DFT results

r2SCAN+rVV10 predicts that orthorhombic LiAgCaBr4 (Imma) has a zz component of the Ca electric-field-gradient tensor in its principal axis system of -0.89 ×10²¹ V/m², a calcium electric field gradient (EFG) asymmetry parameter of 0.54, a magnitude of e²qQ/h at the Ca site of 0.881 MHz and a maximum calcium nuclear quadrupole resonance (NQR) frequency of 0.183 MHz. r2SCAN+U+rVV10 gives monoclinic CsMgVCl6 (C2) an electron effective mass at 4° from the normal to the bc plane of 6.4 m_0 and a me*[010] of 9.6 m_0. r2SCAN+rVV10 predicts that orthorhombic CsSmMnSe3 (Cmcm) has a V/N of 31.0 Å3/atom. Measurements on CsSmMnSe3 (Cmcm) find a volume of 31.32 Å³/atom (153 K, diffraction). evGW0@r2SCAN predicts that triclinic Ag4S3O3 (P1) (under biaxial strain of +1% in the (100) plane) (remark: doubtful) has a calculated bandgap energy of 0.51 eV. HSE06 gives Cl on Te's site next to Na on Cd's site in zinc-blende CdTe (F-43m) a complex binding energy for EF at the VBM (isolated defects minus complex) of 0.89 eV, a complex binding energy for EF at midgap (isolated defects minus complex) of 0.89 eV, a complex binding energy for EF at the CBM (isolated defects minus complex) of 0.89 eV and a complex binding energy for neutral defects (isolated defects minus complex) of 2.41 eV. r2SCAN+rVV10 predicts that triclinic C6H14CuN4O12 (P-1) has an E above hull of 70 meV/atom, a cohesion energy of 4.55 eV/atom and a crystal density of 2.08 g/cm3. r2SCAN predicts that tetragonal Ti4CN3 (I4/mmm) has a V/N of 9.6 Å3/atom. r2SCAN+rVV10 predicts that monoclinic Al2Te5 (C2/m) (600 K) has a frequency at which the normalised accumulated lattice thermal conductivity reaches 50% of 37 cm-1 and a frequency at which the normalised accumulated lattice thermal conductivity reaches 90% of 103 cm-1. r2SCAN gives rhombohedral Y3ZrFe8 (R3m) a dNN(Fe–Fe) of 2.55 Å, a Zr–Fe nearest-neighbor distance of 2.98 Å and an Y–Fe nearest-neighbor distance of 2.99 Å. r2SCAN predicts that cubic PuB6 (Pm-3m) has an absorptive part of the interband relative permittivity at 3 eV of 7.0 and an absorptive part of the interband relative permittivity at 5 eV of 8.9. r2SCAN predicts that Cu5Ge (R32) has an elastic tensor component C11 of 203 GPa, an elastic tensor component C12 of 143 GPa, an elastic tensor component C13 of 103 GPa, an elastic tensor component C33 of 260 GPa, an elastic tensor component C44 of 50.7 GPa and an elastic tensor component C14 of -2.0 GPa. r2SCAN predicts that cubic SrCaInSn (F-43m) has a ΔHf of -0.60 eV/atom. rVV10 predicts that trigonal ZrPt3S8 (P-3m1) has a lowest optical-branch frequency at the BZ center (negative for an imaginary mode) of -109.8 cm-1. r2SCAN gives orthorhombic VFeCoPt (Pmmm) a Fermi-level DOS including spin-orbit effects of 0.53 per eV per atom and a binding energy per atom relative to free atoms (SOC included) of 5.07 eV/atom. r2SCAN+rVV10 predicts that P-3m1 SrMg2Bi2(10-11) on Pm-3m SrTiO3(110) has a work of separation of 0.997 J m-2, a minimum atom–atom distance between film and substrate of 1.95 Å and a dipole-induced potential shift at the interface of -0.105 eV. r2SCAN gives FeCo3 (Fm-3m) a lightness (L*) of 79, a CIE a* of -3 and a b* coordinate in CIELAB colour space of 5. r2SCAN+rVV10 predicts that triclinic Ge2S5 (P-1) has an elastic tensor component C44 of 7.6 GPa, an elastic tensor component C55 of 5.6 GPa, an elastic tensor component C66 of 7.7 GPa, an elastic tensor component C14 of -0.5 GPa, an elastic tensor component C15 of 1.4 GPa and an elastic tensor component C16 of 2.0 GPa. HSE06 gives monoclinic RbBaPSe4 (P21/m) a calculated bandgap energy of 2.33 eV. vdW-DF-cx predicts that tetragonal Hf3Se2 (I4/mmm) has an isolated-layer ionization energy IE (work function if metallic) of 4.05 eV, a ΔE_vac across an isolated layer of 0.00 eV, a calculated Eg(monolayer) − Eg(bulk) of 0.00 eV, an areal magnetization of an isolated monolayer of 0 μB per nm² and an E_exfol of 35.0 meV Å⁻². r2SCAN gives Cr3Si-type Nb3Rh (300 K) a force from third-order IFCs as % of that from second-order IFCs at classical thermal displacements of 10, a four-phonon share of heat-carrying phonon scattering in per cent of 7 and a percent of lattice heat conduction due to interband phonon tunneling of 1. r2SCAN gives LaMg2Ni2 (C2/m) a σ_abs/V for a small spherical nanoparticle in water at λ = 400–700 nm of 19 μm²/μm³ and a σ_abs/V for a small spherical nanoparticle in water at λ = 700–1350 nm of 5.4 μm²/μm³. r2SCAN predicts that a Pb dopant on a Si site (next to 4 Ge) in triclinic Sn3Ge8Si3 (P1) (substituted fraction x = 1/6) has a DOS within ~0.4 eV of EF of 0.060 states/eV per atom. r2SCAN gives tetragonal La2MgCu3Zn4 (P-4m2) a zz component of the La electric-field-gradient tensor in its principal axis system of 3.96 ×10²¹ V/m², a lanthanum electric field gradient (EFG) asymmetry parameter of 0.51, a magnitude of e²qQ/h at the La site of 19.7 MHz, a maximum lanthanum nuclear quadrupole resonance (NQR) frequency of 4.11 MHz, a zz component of the Mg electric-field-gradient tensor in its principal axis system of -0.97 ×10²¹ V/m² and a magnesium electric field gradient (EFG) asymmetry parameter of 0.00. BEEF-vdW predicts that rhombohedral Fe6Co (R-3m) has a calculated bandgap energy of 0.00 eV. r2SCAN with HSE06 band edges predicts that a S self-interstitial in tetragonal Al2CS (I-42d) (optimal growth conditions for forming the defect) has a defect formation energy at the valence band maximum (q = -2) of 11.04 eV. r2SCAN predicts that Sc3Pd2Au3 (P-62m) has a plasma energy of 3.45 eV, a root-mean-square Fermi velocity of 3.33 ×10⁵ m/s, a λ × ρ0 of 17.0 ×10⁻¹⁶ Ω m², a min. plasma freq. of 3.01 eV, a largest principal plasma frequency of 4.19 eV and a ρ × λ (best axis) of 13.9 ×10⁻¹⁶ Ω m². r2SCAN predicts that orthorhombic ordered SrMg0.5Zn0.5Pd (Ibam) has an energy width ΔE of the hyperbolic window of 0.00 eV and a ⟨ε2^inter⟩ (800–2500 nm) of 37. r2SCAN+rVV10 shifted to the HSE06 gap gives trigonal CsHoSnCl6 (P312) a long-wavelength index of refraction of 1.75, an electronic dielectric constant of 3.07, a n(589 nm) of 1.80, a zero-frequency electronic birefringence Δn(0) of 0.044, a birefringence at a wavelength of 589 nm of 0.052 and an Abbe number of 23. rVV10 predicts that cubic MnV2O4 (Fd-3m) has a ΔHf of -2.21 eV/atom. HSE06 predicts that rhombohedral CsGeCl3 (R3m) has a calculated direct band gap of 3.11 eV. r2SCAN gives orthorhombic ThFe2SnC (Cmcm) a V/N of 17.2 Å3/atom. r2SCAN predicts that monoclinic Ti8Se3 (C2/m) has an average Bader volume of Ti of 14.4 Å^3 and an average Bader volume of Se of 22.5 Å^3.